{"formula": "MgRhSb", "sg": "Pnma", "xc": "r²SCAN", "principal component of the electric field gradient at the antimony site [×10²¹ V/m²]": 9.38, "quadrupole asymmetry parameter for antimony": 0.43, "Sb quadrupolar coupling constant C_Q (absolute value) [MHz]": 123, "highest pure quadrupole resonance frequency of antimony [MHz]": 35.7}
{"formula": "AmTc2O8", "sg": "P-3m1, No. 164", "xc": "r²SCAN+rVV10", "nearest-neighbour bond length d(Tc–O) [Å]": 1.70, "nearest-neighbour bond length d(Am–O) [Å]": 2.34}
{"formula": "K2TlDyI6", "sg": "R3, No. 146", "xc": "r²SCAN+rVV10 shifted to the HSE06 gap", "long-wavelength limit of the optical refractive index n_∞": 1.95, "high-frequency dielectric constant ε_∞": 3.81, "real part of the complex refractive index at 589 nm": 2.03, "double refraction at long wavelengths": 0.014, "589 nm birefringence": 0.014, "ν_d": 16}
{"formula": "PdFeCl4", "sg": "I-4, No. 82", "case": "neutral Fe antisite on the Pd site, 24-atom cell", "xc": "r²SCAN", "net μ_spin per cell [μB]": 20, "largest single-site spin moment (m_max) [μB]": 3.613}
{"formula": "CrP2S6", "sg": "R3, No. 146", "xc": "r²SCAN+rVV10", "highest phonon frequency ω_max [cm⁻¹]": 560, "DOS-weighted average phonon frequency ω_av [cm⁻¹]": 264, "Debye temperature from the mean phonon frequency [K]": 507, "largest gap in the phonon spectrum [cm⁻¹]": 57, "zero-point energy correction [meV/atom]": 49.2, "constant-volume specific heat (Cv, 298 K) [J/(g K)]": 0.625}
{"formula": "CsKCa2Sb2", "sg": "P4mm, No. 99", "xc": "r²SCAN with spin–orbit coupling", "valence-band spin splitting [meV]": 52, "VB spin-splitting coefficient α [eV Å]": 0.28, "SOC-induced conduction-band spin splitting [meV]": 0.00}
{"formula": "TlRu2(P2O7)2", "sg": "P-1, No. 2", "xc": "r²SCAN", "convex hull distance ΔE_hull [meV/atom]": 0.0, "crystal binding energy relative to isolated atoms [eV atom⁻¹]": 5.14, "crystal density [g cm⁻³]": 4.71, "formation energy per atom including spin-orbit coupling [eV atom⁻¹]": -1.895}
{"formula": "Zn2Sn2SiO8", "sg": "C2/m, No. 12", "xc": "GGA-PBEsol", "electron effective mass m* [m_e]": 0.28}
{"formula": "C6H18SSi2", "sg": "C2/c, No. 15", "xc": "r²SCAN+rVV10", "44 component of the elastic stiffness tensor in Voigt notation [GPa]": 3.1, "55 component of the elastic stiffness tensor in Voigt notation [GPa]": 1.6, "66 component of the elastic stiffness tensor in Voigt notation [GPa]": 5.6, "15 component of the elastic stiffness tensor in Voigt notation [GPa]": 2.3, "25 component of the elastic stiffness tensor in Voigt notation [GPa]": -0.2, "35 component of the elastic stiffness tensor in Voigt notation [GPa]": -1.3}
{"formula": "LiSrSb", "sg": "Pnma, No. 62", "xc": "r²SCAN+rVV10", "calculated smallest direct gap [eV]": 1.00, "calculated electronic band gap E_g with SOC included [eV]": 0.84}
{"formula": "zinc-blende strontium monoxide", "xc": "r²SCAN", "direction-averaged optical dielectric constant": 3.150, "n_avg (long-wavelength limit, mean over directions)": 1.775, "Δn (n_e − n_o)": 0.000, "measured": "SrO (Fm-3m): refractive index = 1.8695 (at 600 nm); SrO (NaCl type, Fm-3m): electronic permittivity = 3.31"}
{"formula": "Hf2Al3Ge2", "sg": "C2/m, No. 12", "xc": "r²SCAN", "volume-normalized absorption cross section of a small nanosphere in water (400–700 nm) [μm²/μm³]": 8.7, "volume-normalized absorption cross section of a small nanosphere in water (700–1350 nm) [μm²/μm³]": 3.6}
{"formula": "La2ScNi9", "sg": "R-3m, No. 166", "xc": "r²SCAN with spin–orbit coupling", "lanthanum orbital moment m_orb for S ∥ c [μB]": -0.002, "La orbital magnetic moment (spin quantization axis along a) [μB]": -0.001, "Sc orbital magnetic moment (spin quantization axis along a) [μB]": -0.002}
{"formula": "CsPb2VBr8", "sg": "P-1, No. 2", "xc": "r²SCAN+U+rVV10", "number of electrons in occupied 5p states per Cs atom": 6.0, "centre of gravity of the occupied Cs 5p states with respect to the top of the valence band [eV]": -6.90, "number of electrons in occupied 6s states per Pb atom": 2.0, "centre of gravity of the occupied Pb 6s states with respect to the top of the valence band [eV]": -6.57, "number of electrons in occupied 6p states per Pb atom": 1.4, "number of electrons in occupied 3d states per V atom": 3.5}
{"formula": "YAl7N8", "sg": "Cm, No. 8", "xc": "r²SCAN with spin–orbit coupling", "valence-band spin splitting [meV]": 12, "VB spin-splitting coefficient α [eV Å]": 0.10, "SOC-induced conduction-band spin splitting [meV]": 0.00}
{"formula": "Fe2P2O7", "sg": "P-1", "xc": "r²SCAN+U", "atomic volume [Å³ per atom]": 11.2, "measured": "volume = 11.12 Å³/atom (diffraction)"}
{"formula": "InGa2Ge3", "sg": "Ama2, No. 40", "xc": "r²SCAN", "magnetization M [μB/atom]": 0.00}
{"formula": "Pd2SnGe", "sg": "Pmc21, No. 26", "xc": "r²SCAN", "ħω_p (intraband, unscreened) [eV]": 4.97, "minimum Drude plasma frequency over polarization directions [eV]": 4.08, "energy of the lowest plasmon mode [eV]": 15.74, "−Re(ε)/Im(ε) at a wavelength of 633 nm": 0.05, "opaque-surface solar absorptance α_sol [%]": 39, "VLT (10 nm film) [%]": 19}
{"formula": "Ca2FeCrO5", "sg": "Pnma, No. 62", "xc": "HSE06", "calculated energy gap [eV]": 2.99}
{"formula": "C11H11Cl2N3O3", "sg": "P-1", "xc": "r²SCAN+rVV10", "electron effective mass along a direction 8° from [100] [m_e]": 2.9, "electron effective mass m_e* (5° off the b-axis) [m_e]": 15}
{"formula": "Zn0.875Cu0.125O", "sg": "P63mc, No. 186", "case": "random alloy", "xc": "r²SCAN", "site-averaged size of the atomic-sphere spin moment on copper [μB]": 0.64}
{"formula": "hafnium zirconate", "sg": "Pc, No. 7", "case": "interstitial H neighboring W at the Hf position, an ordered alloy", "xc": "HSE06", "remark": "some electrons of W_Hf–H_i(-3) may be the host's own; some electrons of W_Hf–H_i(-5) may be the host's own; W_Hf–H_i(-5) may not be converged; the host may rearrange around W_Hf–H_i(-5)", "(-5/-3) thermodynamic transition level above the valence band edge [eV]": 5.29, "(-5/-3) thermodynamic transition level below the conduction band edge [eV]": 0.29}
{"formula": "PbB4O7", "sg": "Pmn21", "xc": "r²SCAN", "refractive index for light polarized along the a axis": 1.919, "refractive index for light polarized along the b axis": 1.927, "n_c": 1.922, "measured": "refractive index = 1.915 (at 589 nm, lower of two listed indices), refractive index = 1.935 (at 589 nm, higher of two listed indices)"}
{"formula": "CoGaGe", "sg": "Pnma, No. 62", "xc": "GGA-PBEsol", "density of states N(E) averaged over approximately E_F ± 0.4 eV [states/eV per atom]": 0.594}